DFT results

| compound | space group | case | theory | remark | result | observed |
|---|---|---|---|---|---|---|
| Nb₃HfS₆ | P6₃22, No. 182 | - | r2SCAN meta-GGA | - | energy above hull 23 meV/atom; cohesive energy 5.77 eV/atom; states at Fermi level 0.37 per eV per atom; unenhanced Sommerfeld coefficient 8.6 mJ/(mol K²); density 5.74 g/cm³; formation energy with spin-orbit coupling -1.433 eV/atom | - |
| CoSi | C2/m, No. 12 | - | GGA-PBEsol | - | lowest optical phonon at the zone centre (negative if imaginary) 204.7 cm⁻¹; mean linear thermal expansion coefficient at 300 K 8.758 10⁻⁶/K; mean Grüneisen parameter at 300 K 1.778; heat capacity at constant pressure at 300 K 43.70 J/(mol K); entropy at 298.15 K 42.24 J/(mol K) | CoSi (P213): linear thermal expansion coefficient 9.8 10⁻⁶/K (300 K, dilatometry), heat capacity 10.6 cal/(mol K) (293 K), standard entropy 10.2 cal/(mol K) (298 K) |
| (SiO₂)₀.₇₅₈(P₂O₅)₀.₁₅₅(Al₂O₃)₀.₀₈₇ glass | - | - | r2SCAN+rVV10 | a learned potential made the glass; the cells have voids | vibrational entropy at 300 K 1.72 k_B per atom; zero-point energy 104 meV/atom | - |
| TaHf₅N₆ | C2/m, No. 12 | - | r2SCAN meta-GGA | - | energy above hull 88 meV/atom; cohesive energy 7.45 eV/atom; states at Fermi level 0.31 per eV per atom; unenhanced Sommerfeld coefficient 8.8 mJ/(mol K²); density 14.03 g/cm³; formation energy with spin-orbit coupling -1.730 eV/atom | - |
| Ti₅O | C2/c, No. 15 | - | PBEsol+DMFT | - | electronic heat capacity coefficient γ 11.844 mJ/(mol K²) | - |
| SnSe₃ | P2₁/m, No. 11 | - | r2SCAN+rVV10 | - | vibrational entropy (50 K) 35.6 J/(mol K); vibrational entropy (100 K) 82.0 J/(mol K); vibrational entropy (200 K) 142.0 J/(mol K); vibrational entropy (298 K) 180.0 J/(mol K); vibrational entropy (600 K) 248.4 J/(mol K); vibrational entropy (1000 K) 299.2 J/(mol K) | - |
| Ga₂ZnCo₉ | P4/mmm, No. 123 | at a pressure of 12 GPa | PBEsol+DMFT | - | electronic heat capacity coefficient γ 119.92 mJ/(mol K²) | - |
| Zn₂IrSc₃ | Cmmm, No. 65 | - | r2SCAN meta-GGA | - | energy above hull 4 meV/atom; cohesive energy 4.36 eV/atom; states at Fermi level 0.59 per eV per atom; unenhanced Sommerfeld coefficient 8.34 mJ/(mol K²); density 7.14 g/cm³; formation energy with spin-orbit coupling -0.661 eV/atom | - |